Simulation summary

HgCdSi2As4 (#82); hybrid DFT (HSE06); formation enthalpy: -0.12 eV per atom
K3Na3(NO2)Br5 (#1), compare: mixture; RPBE; V0 (RPBE): 30.51 Å³ per atom; formation energy computed using the RPBE functional: -1.398 eV per atom
Ag2Te (#14); hybrid DFT (HSE06); computed Eg^dir: 0.74 eV; computed SOC-corrected band gap: 0.69 eV; calculated density: 7.23 g/cm³; energy relative to competing phases: -81 meV/atom; vs experiment: band gap 0.06 eV, density 8.318 g/cm³ (artificial material, specific gravity)
CoSiF6 (#148), double counting: following, kelvin: 1200; PBEsol+DMFT at 1200 K, paramagnetic; energy gap from paramagnetic DMFT: 6.3 eV; maximum single-axis long-lived local moment of the paramagnetic phase from DMFT: 2.9 μ_B; highest DMFT-calculated instantaneous local moment along the quantization axis: 2.96 μ_B
W3ReSe8 (#25); PBE+D3(BJ); calculated density: 9.591 g/cm³; mean nearest-neighbour distance: 2.526 Å; unit-cell parameter a: 3.261 Å; lattice parameter b: 12.80 Å; c lattice constant: 5.680 Å; average distance from the Re site to its 6 nearest neighbors: 2.524 Å
K2Ra (#194); DFT (r2SCAN); cell volume per atom: 75.2 Å³ per atom
fcc ScH2; DFT (r2SCAN); intrinsic resistivity at 300 K: 15.0 uOhm cm
CsAgBi2O4 (C2/m); DFT (r2SCAN); calculated density: 6.59 g/cm³; cohesive energy (E_coh): 3.56 eV per atom
KPtO3 (#221); DFT (r2SCAN); formation enthalpy: -0.68 eV per atom
NaBa4TlN2 (Cm); DFT-PBEsol; calculated density: 5.45 g/cm³; DOS(EF): 0.44 per eV per atom
Li2ICl (#156); DFT (r2SCAN); rigidity modulus: 7.4 GPa; Young's modulus: 20 GPa
α-AlH3, at 15 GPa; DFT-PBE; cell volume per atom: 6.5 Å³ per atom; vs experiment: AlH3 (Pnnm) at ambient pressure: volume 9.52 Å³/atom (293 K, diffraction)
Mg2PtSi (P63/mmc); DFT (r2SCAN); formation enthalpy: -0.67 eV per atom
TaRhAl2 (#123); DFT (r2SCAN); formation enthalpy: -0.51 eV per atom
RuRh (#166); DFT-PBEsol; unit-cell parameter a: 2.660 Å; c lattice constant: 13.13 Å; calculated density: 12.62 g/cm³; mean nearest-neighbour distance: 2.660 Å
Au (#225), at 6 GPa; vdW-DF-cx; density of states N(E) averaged over approximately EF ± 0.2 eV: 0.271 states/eV per atom; average band velocity magnitude at EF: 13.98 10⁵ m/s
LaB6 (Pm-3m), +1% uniaxial strain along [001]; DFT-PBEsol; density of states N(E) averaged over approximately EF ± 0.2 eV: 0.132 states/eV per atom; elastic strain energy: 1.478 meV/atom; σ_uniaxial (tensile > 0): 4.705 GPa
LiHgB3O6 (#12); HSE06, of the electrons alone, at long wavelengths; double refraction: 0.245; RI: 1.523
spinel CdIn2O4 (Fd-3m); optB88-vdW; cell volume per atom: 14.3 Å³ per atom; vs experiment: volume 13.75 Å³/atom (diffraction)
KHoTi2O6 (#31); DFT (r2SCAN) (remark: 4f moments left out); magnetization M: 0.00 μ_B/atom
PdAu3Sn6 (#156); DFT (r2SCAN); formation enthalpy: -0.17 eV per atom
Ba2PCl (R-3m); DFT-PBEsol; effective mass of electrons: 0.46 m_e
wurtzite MgTe (P63mc), (11-20) surface, 6.8 Å film; DFT (r2SCAN); surface ionisation energy: 6.05 eV
RuMo2Te4 (#2), no spin; r²SCAN+rVV10; formation enthalpy: -0.36 eV per atom
EuRuAl2 (#63); DFT-PBE; formation enthalpy: -0.44 eV per atom
LiSrInN2 (#10); DFT (r2SCAN); effective mass of electrons: 0.18 m_e
WGeC2 (#156); DFT (LDA); computed VBM–CBM gap: 0.00 eV
Au2S (#224); DFT (r2SCAN); unit-cell parameter a: 5.276 Å; calculated density: 9.633 g/cm³; mean nearest-neighbour distance: 2.285 Å; vs experiment: a = 5.021 Å (diffraction), density 11 g/cm³ (cubic, 298 K)
Na4(CO3)F2 (#1); DFT (r2SCAN); formation enthalpy: -2.26 eV per atom
Zn4SeTe3 (#25); DFT (LDA) (remark: without LO-TO splitting); highest optical phonon frequency at Γ: 218 cm^-1
SnGePCl (Pmn21), sheet, 1 layer; rev-vdW-DF2; cleavage energy: 0.28 J m⁻²
CdMnSe2 (#166), -1.2% biaxial strain in the (0001) plane; MACE-MPA-0 (machine-learned potential); elastic strain energy: 1.963 meV/atom; average in-plane stress (tensile positive): -1.186 GPa